Computed values

When the point defect V_Ti^{0} in Ti6Sn2O (space group P-3m1, #164) (cell size N_atoms = 27) is calculated with HSEsol, the mean density of states in a window of roughly ±0.4 eV centred on E_F is 0.628 states/eV per atom.
We ran HSE06 on Ba4OF6 (space group P42/nmc, #137) and found that its electronic contribution to the dielectric constant is 2.33, its RI is 1.53, its double refraction is 0.015, its sub-bandgap reflectance is 0.044 and its electronic contribution to the polarizability is 17.4 Å³ per formula unit.
When BiCuGe2S6 (space group C2/c, #15) is calculated with r2SCAN shifted to the HSE06 gap, the computed absorption onset relative to the band gap is 0.37 eV, the E_onset (direct absorption, α = 10/μm) is 2.23 eV, the direct-transition absorption coefficient α(589 nm) is 1.9 per μm and the photovoltaic efficiency limit of a 0.5 μm film from direct optical transitions is 17.4 %.
When PtRhSe4 (space group P2/m) is calculated with r2SCAN+rVV10, the density of states at the Fermi energy is 0.25 per eV per atom.
When PtVO4 (space group Cmmm) is calculated with r2SCAN+U, the bulk elastic modulus is 265 GPa.
We ran PBEsol on the V3Cr2Ga (0001) surface (space group P-3m1, #164) (spin-paired calculation) and found that its electron work function is 4.46 eV.
We ran r2SCAN on LaYSi (space group I4/mmm, #139) and found that its average partial charge on lanthanum by Bader partitioning is 1.24 e, its average partial charge on yttrium by Bader partitioning is 0.97 e and its average partial charge on silicon by Bader partitioning is -2.21 e.
When CsSrNpCl6 (space group P-31c, #163) is calculated with r2SCAN+U, the abs(m_spin) on Np (SOC) is 3.58 μB and the total spin magnetization with SOC is 3.88 μB per formula unit.
When amorphous Si92B8 oxynitride with 59% N is calculated with r2SCAN+rVV10 (remark: a learned potential made the glass), the harmonic phonon specific heat at 500 K is 0.976 kJ/(kg K) and the harmonic phonon specific heat at 600 K is 1.05 kJ/(kg K).
When ScRh3 (Pm-3m) is measured, the formation enthalpy is -207 kJ/mol, or -0.536 eV per atom (by direct synthesis calorimetry). We ran r2SCAN on L12 ScRh3 and found that its E_form is -0.65 eV/atom.
When the point defect H_i in cristobalite-type boron arsenate (space group I-4, #82) is calculated with r2SCAN with HSE06 band edges, the zero-phonon line for hole capture in charge state 0 is 4.30 eV, the d_FC (hole capture, initial charge state 0) is 2.19 eV, the peak emission energy E_em for hole capture at charge 0 (if radiative) is 2.11 eV and the spectral width of the emission at T = 300 K (h⁺ capture, initial q = 0) is 0.95 eV.
When KCl(100) (Fm-3m) on top of Sr2TiO4(001) (I4/mmm) is calculated with r2SCAN+rVV10 with HSE06 band edges, the VBO (KCl − Sr2TiO4) is -2.22 eV and the CBO (KCl − Sr2TiO4) is 0.836 eV.
When the point defect V_O in tin(II) oxide carbodiimide (Sn2O(CN2)) (space group Pccn, #56) is calculated with r2SCAN with HSE06 band edges (remark: further charges may be stable), the zero-phonon line energy E_ZPL for capture of an electron by the defect with charge +1 is 1.42 eV, the lattice relaxation energy for electron capture by the +1 charge state is 0.53 eV, the average phonon energy ⟨ħω⟩ for electron trapping at a defect of charge +1 is 63 meV, the classical energy barrier to non-radiative electron capture by the defect in charge state +1 is 0.37 eV, the emission peak energy for radiative electron capture in charge state +1 is 0.89 eV and the free-to-bound emission linewidth at 300 K (electron capture in charge state +1) is 0.47 eV.
When PbBiFeTiO6 (space group Imm2) is calculated with r2SCAN+U, the average electron effective mass is 1.70 m_e.
When Li2HfF6 (space group P-31m) is calculated with r2SCAN, the principal component of the electric field gradient at the lithium site is -0.025 ×10²¹ V/m², the EFG asymmetry parameter η at the Li site is 0.00, the Li quadrupolar coupling constant C_Q (absolute value) is 0.024 MHz, the highest zero-field quadrupole resonance frequency of the Li nuclei is 0.012 MHz, the principal component of the electric field gradient at the hafnium site is -5.00 ×10²¹ V/m² and the EFG asymmetry parameter η at the Hf site is 0.00.
We ran r2SCAN on a neutral H interstitial in KCuF3 (space group Pm-3m) (40-atom cell, from the pure elements) and found that its E_f is 2.70 eV.